Simulation summary

Task: estimate the r²SCAN+rVV10 result for VSbO5 (C2/c).
Answer: average volume per atom 14.1 Å³ per atom

Q: What does r2SCAN give for IrBa2RbO4 (I4/mmm)?
A: The average volume per atom is 18.5 Å³ per atom.

Task: estimate the r²SCAN+rVV10 result for CH5ClN6 (P21/c).
Answer: average volume per atom 10.2 Å³ per atom
Measurements on CH5ClN6 (P21/c) find a volume of 10.51 Å³/atom (153 K, diffraction).

Task: estimate the r²SCAN+rVV10 result for NpSc2Cs2Te6 (C2/m).
Answer: average volume per atom 39.1 Å³ per atom

Q: What does r2SCAN give for La3O4At (P4/mmm)?
A: The average volume per atom is 21.5 Å³ per atom.

Q: What does HSE06 give for Ba2Al2O5 (P4/mmm) (at 20 GPa)?
A: The average volume per atom is 11.8 Å³ per atom.

Q: What does r2SCAN give for AlInZn3Se6 (R3)?
A: The average volume per atom is 24.8 Å³ per atom.

Q: What does r2SCAN give for Au4Tl2KRbTe4 (C2/m)?
A: The average volume per atom is 31.5 Å³ per atom.